Calculated properties

compound; space group; measured; method; result
Ca5Sn2N6; #12; -; r2SCAN; "E_hull 98 meV/atom; cohesive energy Ec 4.22 eV/atom; crystallographic density Dx 4.03 g/cm^3; heat of formation with spin-orbit effects included -0.703 eV/atom"
NH4AmHP3O10; P-1; -; r²SCAN+rVV10; "E_hull 0.0 meV/atom; cohesive energy Ec 4.93 eV/atom; crystallographic density Dx 4.01 g/cm^3; heat of formation with spin-orbit effects included -2.020 eV/atom"
Ra2ZnN2; #139; -; r2SCAN; "E_hull 0.0 meV/atom; cohesive energy Ec 3.24 eV/atom; crystallographic density Dx 7.42 g/cm^3; heat of formation with spin-orbit effects included -0.452 eV/atom"
RuAsSe; #14; density = 8.11 g/cm³ (arsenopyrite type, 298 K, X-ray density); r2SCAN; "E_hull 60 meV/atom; cohesive energy Ec 4.38 eV/atom; crystallographic density Dx 7.99 g/cm^3"
WSe2; #187; "WSe2 (P63/mmc): cohesive energy = 5.13 eV per atom (heats of formation), formation enthalpy = -190 kJ/mol (at 298 K); WSe2 (hexagonal, P63/mmc): density = 9 g/cm³"; r²SCAN+rVV10; "E_hull 5 meV/atom; cohesive energy Ec 5.21 eV/atom; crystallographic density Dx 9.07 g/cm^3; heat of formation with spin-orbit effects included -0.584 eV/atom"
CuNb2O6; #5; CuNb2O6 (phase not stated): density = 5.6 g/cm³; r2SCAN; "E_hull 32 meV/atom; cohesive energy Ec 6.14 eV/atom; crystallographic density Dx 5.75 g/cm^3"
RbNaTcBr6; #163; -; r²SCAN+rVV10; "E_hull 64 meV/atom; cohesive energy Ec 3.10 eV/atom; crystallographic density Dx 3.65 g/cm^3"
Rb3Ge2Br5Cl2; #139; -; r²SCAN+rVV10; "E_hull 45 meV/atom; cohesive energy Ec 3.11 eV/atom; crystallographic density Dx 3.62 g/cm^3"
CaCuO2; Cmcm; -; r2SCAN; "E_hull 19 meV/atom; cohesive energy Ec 4.91 eV/atom; crystallographic density Dx 4.52 g/cm^3"
CsC6HO4Cl2·2H2O; #14; -; r²SCAN+rVV10; "E_hull 233 meV/atom; cohesive energy Ec 4.75 eV/atom; crystallographic density Dx 2.55 g/cm^3"
La2AgPtO6; C2/m; -; r2SCAN; "E_hull 54 meV/atom; cohesive energy Ec 5.45 eV/atom; crystallographic density Dx 8.11 g/cm^3; heat of formation with spin-orbit effects included -2.114 eV/atom"
Rb2Na2OsO6; C2/m; -; r2SCAN; "E_hull 32 meV/atom; cohesive energy Ec 4.13 eV/atom; crystallographic density Dx 4.67 g/cm^3; heat of formation with spin-orbit effects included -1.513 eV/atom"
C14H9Cl3N2OS; #2; -; r²SCAN+rVV10; "E_hull 292 meV/atom; cohesive energy Ec 5.05 eV/atom; crystallographic density Dx 1.64 g/cm^3"
Tl2SrUS4; P2/m; -; r²SCAN+rVV10; "E_hull 33 meV/atom; cohesive energy Ec 4.59 eV/atom; crystallographic density Dx 6.46 g/cm^3; heat of formation with spin-orbit effects included -1.427 eV/atom"
Mo2TeS3; P3m1; -; r²SCAN+rVV10; "E_hull 55 meV/atom; cohesive energy Ec 4.72 eV/atom; crystallographic density Dx 5.84 g/cm^3; heat of formation with spin-orbit effects included -0.761 eV/atom"
chalcopyrite ZnSiN2; -; -; r2SCAN; "E_hull 7 meV/atom; cohesive energy Ec 4.89 eV/atom; crystallographic density Dx 4.93 g/cm^3"
K3BiNp2Se6; C2/m; -; r²SCAN+rVV10; "E_hull 0.0 meV/atom; cohesive energy Ec 4.13 eV/atom; crystallographic density Dx 5.83 g/cm^3; heat of formation with spin-orbit effects included -1.422 eV/atom"
CsK2UF8; #139; -; r²SCAN+U; "E_hull 10 meV/atom; crystallographic density Dx 4.47 g/cm^3"
GdIrZn4; #216; -; r2SCAN; "E_hull 2 meV/atom; cohesive energy Ec 3.28 eV/atom; crystallographic density Dx 10.92 g/cm^3; heat of formation with spin-orbit effects included -0.438 eV/atom"
Cs6H5Br; #12; -; r²SCAN+rVV10; "E_hull 30 meV/atom; cohesive energy Ec 2.05 eV/atom; crystallographic density Dx 3.56 g/cm^3"
RbBrF6; #148; -; r2SCAN; "E_hull 0.0 meV/atom; cohesive energy Ec 2.50 eV/atom; crystallographic density Dx 3.63 g/cm^3"
NbHS2; #160; -; r²SCAN+rVV10; "E_hull 0.0 meV/atom; cohesive energy Ec 4.81 eV/atom; crystallographic density Dx 4.33 g/cm^3"
NaLiZnP2O7; #20; -; r2SCAN; "E_hull 0.0 meV/atom; cohesive energy Ec 4.93 eV/atom; crystallographic density Dx 3.03 g/cm^3"
AgZn3GaS5; #1; -; r2SCAN; "E_hull 13 meV/atom; cohesive energy Ec 3.32 eV/atom; crystallographic density Dx 4.36 g/cm^3"